Calculations on rhombohedral Ca2LaNiPt8 (space group R-3m) with r2SCAN yield a bulk modulus B_0 of 158 GPa.
Calculations on matlockite-type CaFCl (+2.4% biaxial strain in the (001) plane, other dimensions held) with r2SCAN (remark: without LO-TO splitting) yield a highest optical phonon frequency at Γ of 331 cm⁻¹.
With r2SCAN+SOC, we obtain for rhombohedral Mg4HgS5 (space group R3m) a r²SCAN energy gap with spin-orbit interaction of 1.69 eV.
With HSE06, we obtain for monoclinic BiAuOS (space group P21) a calculated direct band gap of 1.98 eV, a bandgap calculated with spin–orbit coupling (SOC) of 1.60 eV and a calculated minimum vertical band gap in the presence of SOC of 1.61 eV.
With r2SCAN, we obtain for MgTaPd14 (space group P4/mmm) a mean interband ε″ (800–2500 nm) of 48.
Calculations on Sb2S6O21 (space group P-1) with r2SCAN+rVV10 yield an O 2p orbital occupancy per atom of 4.8 and a band center ε_2p − E_VBM of occupied O states of -3.25 eV.
With r2SCAN, we obtain for tetragonal YFeRuB2 (space group I-4m2) an Y 4d orbital occupancy per atom of 2.0, a centre of gravity of the occupied Y 4d states with respect to the Fermi energy of -3.09 eV, a Fe 3d orbital occupancy per atom of 6.6, a centre of gravity of the occupied Fe 3d states with respect to the Fermi energy of -2.95 eV, a Ru 4d orbital occupancy per atom of 7.2 and a centre of gravity of the occupied Ru 4d states with respect to the Fermi energy of -3.29 eV.
With Boltzmann equation in r2SCAN+rVV10, we obtain for orthorhombic SrCaMgAs2 (space group Cmc21) a fractional contribution of intermode tunnelling to κ_ph at room temperature from the phonon Boltzmann equation in r2SCAN of 4.76 %, a κ_L anisotropy (max/min) at room temperature from the r²SCAN phonon BTE of 1.60, a lowest principal lattice thermal conductivity at room temperature from the phonon Boltzmann equation with r2SCAN force constants of 2.26 W/mK, a mean relative phonon linewidth at room temperature (BTE, r2SCAN) of 1.44 % and an average κ_lat (r2SCAN+vdW, 300 K) of 2.83 W/mK.
With r2SCAN, we obtain for tetragonal CrCu2ZnN (space group P4/mmm) (-4.5% biaxial strain in the (001) plane) (remark: doubtful) an orbital part of the moment on the most strongly magnetic element of -0.012 Bohr magnetons, a strain energy per atom of 46.62 meV per atom and an average in-plane normal stress (+ tensile, − compressive) of -15.84 GPa.
Calculations on cubic CuSb2S4 (space group Fd-3m) with r2SCAN yield a bulk modulus B_0 of 72 GPa.
Calculations on BiMnO(PO4) (space group P-1) with r2SCAN+U yield a second-order elastic constant C11 of 111 GPa, a second-order elastic constant C12 of 43.9 GPa, a second-order elastic constant C13 of 45.6 GPa, a second-order elastic constant C22 of 129 GPa, a second-order elastic constant C23 of 44.8 GPa and a second-order elastic constant C33 of 145 GPa.
Calculations on neutral Vac(Sc) in tetragonal ScTiCu4Al2 (space group P4/mmm) (32-atom cell, from the pure elements) with HSE06 (remark: doubtful: it includes the strain energy of another functional's geometry) yield a defect formation energy of 2.55 eV.
Experimentally, BaTiS3 (P63/mmc) has a bulk modulus of 55.4 GPa (powder, synchrotron XRD in a diamond anvil cell). With r2SCAN, we obtain for BaTiS3 (space group Cc) a bulk modulus of elasticity of 37.2 GPa.
With r2SCAN, we obtain for tetragonal CaRhSn3 (space group I4mm) an ε_1 at 633 nm of -0.63 and an Im(ε) at 633 nm of 18.
With r2SCAN+U, we obtain for a random substitutional alloy of Ta2V0.083Mg0.917O6 (space group P42/mnm) a ΔE_f of -3.22 eV per atom.
With HSE06, we obtain for tetragonal MgMoPd6 (space group P4/mmm) a lowest zone-centre optic mode frequency (negative when imaginary) of 105.0 cm⁻¹.
Calculations on černýite (Cu2CdSnS4) with PET-OMat-S (machine-learned potential) yield a ΔE_f of -0.42 eV per atom.
Calculations on monoclinic LaY3Pd4O10 (space group Pm) with PBEsol yield a mean clamped-ion dielectric constant of 7.476 and an isotropically averaged refractive index n(λ → ∞) of 2.734.
Calculations on monoclinic Ni3PtSi4 (space group P21/m) with r2SCAN with the coupling to phonons yield a r2SCAN Sommerfeld coefficient of 6.59 mJ/(mol K²).
Calculations on monoclinic Sr3TeO6 (space group P21/c) with HSE06 yield a calculated band-gap energy of 5.15 eV.
With r2SCAN, we obtain for hexagonal SrSn3O4 (space group P-62c) a crystallographic density D_x of 5.80 g/cm3, an energy relative to the most stable decomposition products of 72 meV per atom and a cohesive energy (E_coh) of 4.70 eV per atom.
Calculations on triclinic C9H13F6N2O2PRu (space group P1) with HSE06 yield a calculated band-gap energy of 4.55 eV.
With r2SCAN, we obtain for tetragonal Fe2AlB2 (space group P4/mbm) a Fe 3d orbital occupancy per atom of 6.9, a centre of gravity of the occupied Fe 3d states with respect to the Fermi energy of -2.73 eV, an Al 3p orbital occupancy per atom of 2.1, a centre of gravity of the occupied Al 3p states with respect to the Fermi energy of -5.84 eV, a B 2p orbital occupancy per atom of 2.7 and a centre of gravity of the occupied B 2p states with respect to the Fermi energy of -5.37 eV.
Calculations on hexagonal Sc4GaC2Pb (space group P-6m2) with HSE06 yield a calculated band-gap energy of 0.00 eV.